Calculated properties

Q: What does r2SCAN+SOC give for LiBaYO₃ (Cmcm, #63)?
A: The hole-band spin splitting is 0.00 meV, the valence-band linear Rashba/Dresselhaus spin-splitting coefficient is 0.00 eV Å, the conduction band spin-splitting energy is 0.00 meV and the coefficient α of the linear-in-k spin splitting in the conduction band is 0.00 eV Å.

Q: What does DFT-LDA give for NiGe2 (Fm-3m) (on the lattice of NiSi2)?
A: The DOS near EF (about ±0.2 eV) is 0.309 states/eV per atom, the average band velocity magnitude at EF is 8.225 10⁵ m/s and the maximum site-projected spin moment is 0.000 μ_B.

Task: estimate the r2SCAN meta-GGA result for K4AmNb5O15 (C2/m).
Answer: average Bader volume of K 15.7 Å^3, average Bader volume of Am 18.8 Å^3, average Bader volume of Nb 9.2 Å^3 and average Bader volume of O 12.9 Å^3

Task: estimate the r2SCAN+DMFT at 600 K with a fixed double counting result for CrMo₅Te₈ (P1, #1) (double counting: fixed, bands: r2scan, kelvin: 600).
Answer: magnetic-ion share of the DMFT DOS at the gap edge where that share is smaller (0 if gapless or if a wide band sets the gap) 0.00 %

Q: What does r2SCAN meta-GGA give for RbCO (I4/mmm, #139)?
A: The energy separation ΔE to the next valence band is 0.00 eV.

Q: What does r2SCAN+rVV10 give for Pt(111) [Fm3̄m] on a Rb₂Te(111) [Fm3̄m] substrate?
A: The closest atomic contact across the interface is 2.61 Å and the interfacial dipole is 4.34 eV.

Task: estimate the r2SCAN+rVV10 with HSE06 band edges result for interstitial selenium in ordered Mg₀.₅Zn₀.₅Se (I4̄2d, #122).
Answer: number of unpaired electrons in the +2 charge state 0.00, number of unpaired electrons in the +1 charge state 1, number of unpaired electrons in the 0 charge state 0.00 and number of unpaired electrons in the -1 charge state 1

Task: estimate the r2SCAN meta-GGA result for SmNiGa (Pnma, #62).
Answer: color coordinate L* 78, CIE a* 2, b* 8 and C* (CIELAB color) 8

Task: estimate the r2SCAN+SOC result for conduction electrons in TiGeO₄ (P2₁/c, #14).
Answer: Seebeck coefficient (1e+18 cm⁻³ doping, 300 K) -550 uV/K, Seebeck coefficient (1e+19 cm⁻³ doping, 300 K) -354 uV/K, Seebeck coefficient (1e+20 cm⁻³ doping, 300 K) -172 uV/K and Seebeck coefficient (1e+21 cm⁻³ doping, 300 K) -63 uV/K

In the lab, SrCaSn (Pnma) shows a volume of 35.12 Å³/atom (diffraction).
Q: What does r2SCAN meta-GGA give for SrCaSn (Pnma, #62)?
A: The volume is 35.0 A^3/atom.

Task: estimate the r2SCAN+rVV10 result for KGaTe₃ (P1, #1).
Answer: NN Ga–Te separation 2.59 Å and NN K–Te separation 3.55 Å

Task: estimate the HISS result for distrontium copper trioxide (Immm, #71).
Answer: DOS near EF (about ±0.4 eV) 0.095 states/eV per atom

Q: What does DFT (PBEsol) give for Ir₃Au (R3̄m, #166) (+2% (0001) biaxial strain)?
A: The volume is 15.1 A^3/atom.

Q: What does HSEsol give for the (101̄0) La₃RuIn surface (P6₃/mmc, #194) (6.5 Å slab)?
A: The DOS near EF (about ±0.2 eV) is 0.760 states/eV per atom.

Task: estimate the r2SCAN+U result for SrNi₂O₄ (P2₁/m, #11) (for T = 300 K).
Answer: cutoff frequency for 50% of the phonon heat transport 76 cm⁻¹ and cutoff frequency for 90% of the phonon heat transport 252 cm⁻¹

In experiments on GeV4S8 (F-43m), the band gap is 0.35 eV (cubic lacunar spinel, single crystal, 300 K, infrared reflectivity).
Q: What does HSE06 hybrid DFT give for lacunar spinel GeV₄S₈?
A: The calculated Eg^dir is 1.04 eV.

Task: estimate the r2SCAN shifted to the HSE06 gap result for CeThTiN₄ (Cmcm, #63).
Answer: calculated onset–gap separation (E_onset − E_gap) 0.08 eV, direct optical absorption onset E_onset at 10 μm⁻¹ 1.28 eV, direct contribution to the absorption coefficient at 589 nm 24 per μm and ideal PCE at 0.5 μm absorber thickness (direct transitions only) 30.7 %

Task: estimate the r2SCAN+rVV10 result for AuIr₂Te₄ (Fd3̄m, #227).
Answer: incompressibility 99 GPa

Q: What does r2SCAN meta-GGA give for Ge₂ON₂ (Cmc2₁, #36) (remark: signs depend on the cell's orientation)?
A: The purely electronic Pockels coefficient r23 is -0.48 pm/V, the purely electronic Pockels coefficient r33 is 1.37 pm/V, the purely electronic Pockels coefficient r13 is -0.79 pm/V, the purely electronic Pockels coefficient r51 is -0.70 pm/V and the purely electronic Pockels coefficient r42 is -0.46 pm/V.

Task: estimate the HSE06 hybrid DFT result for Mg on Ga's site in CuAu-I ordered InGaAs2 (P-4m2).
Answer: transition level ε(0/1-) measured from the VBM 0.02 eV and transition level ε(0/1-) measured down from the CBM 0.68 eV

Q: What does r2SCAN meta-GGA give for SrRh₂GeP (I4mm, #107)?
A: The Rh 4d orbital occupancy per atom is 8.3, the Rh 4d-band center vs. EF (occupied states) is -3.52 eV, the Ge 4s orbital occupancy per atom is 1.6, the Ge 4s-band center vs. EF (occupied states) is -9.12 eV, the Ge 4p orbital occupancy per atom is 3.0 and the Ge 4p-band center vs. EF (occupied states) is -3.48 eV.

Q: What does r2SCAN+rVV10 give for Tl₃In₃SnI₈ (R3̄m, #166)?
A: The average Bader volume of Tl is 33.7 Å^3, the average Bader volume of In is 32.1 Å^3, the average Bader volume of Sn is 25.9 Å^3 and the average Bader volume of I is 50.2 Å^3.

Q: What does r2SCAN+SOC give for K₂MgHfSe₄ (P2/m, #10)?
A: The hole-band spin splitting is 0.00 meV, the valence-band linear Rashba/Dresselhaus spin-splitting coefficient is 0.00 eV Å, the conduction band spin-splitting energy is 0.00 meV and the coefficient α of the linear-in-k spin splitting in the conduction band is 0.00 eV Å.

Task: estimate the r2SCAN meta-GGA result for TaNi₄Pt (F4̄3m, #216) (remark: metallic, and in good metals electrons carry most of the heat).
Answer: Pugh ratio (K/G) 2.07, longitudinal wave speed cL 5.53 km/s, vt 2.99 km/s, mean sound velocity vm 3.34 km/s, θD 434 K and minimum lattice contribution to the thermal conductivity 1.2 W m-1 K-1